Calculations on a substitutional As impurity at the Si site in KSi2P3 in C2/c (8f lattice site located at 0.22, 0.44, 0.63) with r²SCAN with HSE06 band edges yield a transition level above valence band (+1/0) of 1.39 eV and a transition level below conduction band (+1/0) of 0.29 eV.
With r²SCAN+rVV10, we obtain for LaAlTe3 in C2/m (at 300 K) a cubic forces at classical thermal displacements percent of harmonic of 18, a four phonon percent of heat carrying phonons scattering of 6 and a tunnelling percent of conductivity of 8.
Calculations on a hexagonal CdSe(10-10)/monoclinic YTaO4(11-1) junction, fit 2 with r²SCAN+rVV10 with HSE06 band edges yield a valence offset (film less substrate) of 2.25 eV and a conduction offset (film less substrate) of -1.93 eV.
Calculations on Sr5Ca4 in I4/mmm with r2SCAN yield a states at the Fermi level per eV per atom of its element (Sr 4d) of 0.87 and a states at the Fermi level per eV per atom of its element (Ca 3d) of 0.54.
With r²SCAN+rVV10 with HSE06 band edges, we obtain for Be on the Mg site in MgBe2Te3 in Cc (in the growth regime where the defect forms most readily) a formation energy with Fermi level in mid gap of 0.03 eV.
Calculations on BiPd2ZrS6 in P-3m1 with r²SCAN+rVV10 (remark: the magnetic order is undecided) yield a largest atomic moment of 0.10 μB, a magnetisation of 0.03 T, a size of the spin polarisation at Fermi level of 5 % and a lead of parallel spins over the best other order of 1 meV per magnetic atom.
Calculations on Ni6Ga4AlSn in I4/mmm with r2SCAN yield a density of 8.622 g/cm³, a mean distance to the nearest neighbour of 2.494 Å, a lattice constant a of 4.141 Å, a lattice constant c of 17.45 Å and a mean distance from the Sn site to its 14 nearest neighbours of 2.758 Å.
With r²SCAN+U, we obtain for FeRhSbO6 in P-31c a bulk modulus of 190 GPa.
Calculations on recoil-free γ-ray resonance absorption by ruthenium-99 in Y4MgRuCu2 in R-3m with r2SCAN yield an isomer shift against Ru metal (Ru) of 0.21 mm/s, a quadrupole coupling (Ru) of 0.36 mm/s, a field gradient Vzz (Ru) of 4.63 ×10²¹ V/m² and a field gradient's asymmetry (Ru) of 0.00.
Calculations on GaNpSn2Br8 in P2/m with r²SCAN+rVV10 yield an energy above hull of 90 meV/atom, a cohesive energy of 3.31 eV/atom, a density of 4.71 g/cm³ and a formation energy with spin-orbit coupling of -1.058 eV/atom.
Calculations on Nb2CSb MAX phase with PBEsol+DMFT yield a largest lasting moment of a d shell in the paramagnet of 0.032 μB, a largest instantaneous moment of a d shell of 1.703 μB and a mass enhancement of the quasiparticles of 1.081.
Calculations on BaCaIr2N2 in P-4m2 with r2SCAN yield a mean Bader basin volume (Ba) of 24.2 Å³, a mean Bader basin volume (Ca) of 12.2 Å³, a mean Bader basin volume (Ir) of 25.2 Å³ and a mean Bader basin volume (N) of 12.2 Å³.
Calculations on CaMg2Se3 in Immm with r2SCAN yield a highest polar longitudinal frequency of 304 cm-1.
Calculations on a hexagonal Al5C3N(0001)/zircon-type ZrSiO4(100) junction with r²SCAN+rVV10 with HSE06 band edges yield a valence offset (film less substrate) of 4.20 eV and a conduction offset (film less substrate) of 0.01 eV.
With r2SCAN, we obtain for the (100) surface plane of WCoB in Pnma (B-terminated, with Co beneath) a work function of 5.35 eV.
With r²SCAN+U, we obtain for the (010) surface plane of alpha-cobalt(II) metavanadate (terminated by a half layer of CoV2O6, with CoV2O6 beneath) an outer atoms move out from slab middle (Co) of -0.14 Å.
With r2SCAN, we obtain for GdPdAl in P-62m a volume of 20.2 Å³ per atom.
Calculations on BaNi2P2 in I4/mmm (+2.4% biaxial strain in the (001) plane) with HSE12 yield a lowest optical phonon at the zone centre (negative if imaginary) of -74.53 cm⁻¹.
Calculations on Mn2NbSi in Fm-3m (double counting: fixed, bands: pbesol, kelvin: 600) with PBEsol+DMFT at 600 K with a fixed double counting, paramagnetic yield a paramagnet's gap by DMFT of 0.0 eV, a mass enhancement by DMFT of 1.80, an electronic heat capacity coefficient γ by DMFT, per formula unit of 20.8 mJ/(mol K²), a paramagnet's largest lasting local moment along one axis by DMFT of 0.70 μB and a largest instantaneous local moment along one axis by DMFT of 2.08 μB.
Calculations on TeSe2O6 in R3 with r²SCAN + SOC yield a valence spin splitting of 6 meV, a valence spin splitting coefficient α of 0.19 eV Å, a conduction spin splitting of 100 meV and a conduction spin splitting coefficient α of 0.65 eV Å.
With r2SCAN, we obtain for Ti4AuC3 in P63/mmc a reflectance (450 nm) of 47 %, a reflectance (550 nm) of 45 %, a reflectance (633 nm) of 53 % and a reflectance (650 nm) of 53 %.
Calculations on KNb3O6(SeO3)2 in Pbcm with r2SCAN yield a volume of 14.2 Å³ per atom.
With r²SCAN+rVV10, we obtain for Pr(NH2SO3)3·2H2O in P-1 a shear modulus of 15.9 GPa, a Young's modulus of 40.3 GPa, a Poisson ratio of 0.26, a density of 2.73 g/cm³, a hydrostatic bulk modulus of 26.0 GPa and a universal anisotropy index of 1.2.
Calculations on a substitutional Cl impurity at the S site in Sc2S3 (discandium trisulfide) in C2/m (Wyckoff site 4i, x = 0.26, y = 0, z = 0.76) with r²SCAN with HSE06 band edges yield a transition level above valence band (+1/0) of 1.90 eV and a transition level below conduction band (+1/0) of 0.01 eV.
Calculations on Ba3LaO4 in C2/m with vdW-DF-cx yield a density of states within about 0.2 eV of the Fermi level of 0.218 states/eV per atom.
With HSE06, we obtain for the XPS Sr 3d5/2 signal of hexagonal strontium nickelate a binding energy from the valence band top of 129.74 eV.
With r2SCAN, we obtain for Zr2FePdBi2 in I-42d (for T = 600 K) a frequency below which heat is carried (50%) of 47 cm-1 and a frequency below which heat is carried (90%) of 99 cm-1.
Calculations on RaBe2H6 in C2/c with HSE06 yield a computed band gap of 3.48 eV.
With r²SCAN+rVV10, we obtain for Ba2CuAg3Sb4 in P-4m2 a unscreened plasma energy of free electrons of 4.37 eV, a least unscreened plasma energy over polarisations of 2.05 eV, a lowest plasmon of 1.67 eV, a width of clear window above plasmon of 0.00 eV, a sunlight absorbed by an opaque piece of 50 % and a daylight through a 10 nm film of 31 %.
With r2SCAN, we obtain for YCoIn2 in Cmcm a log moment slope with log volume of 1.37 and a hydrostatic bulk modulus of 74.9 GPa.
With r²SCAN+U + SOC, we obtain for positive charge carriers (holes) in CoAsO4 in I4_1md a Seebeck coefficient at 300 K (doping 1e+18 per cm³) of 719 μV/K, a Seebeck coefficient at 300 K (doping 1e+19 per cm³) of 521 μV/K, a Seebeck coefficient at 300 K (doping 1e+20 per cm³) of 326 μV/K and a Seebeck coefficient at 300 K (doping 1e+21 per cm³) of 157 μV/K.
When (H3O)HSO4 (P21/c) is measured, the volume is 9.63 Å³/atom (160 K, diffraction). Calculations on (H3O)HSO4 (hydronium hydrogen sulfate) in P2_12_12_1 with r²SCAN+rVV10 yield a volume of 8.7 Å³ per atom.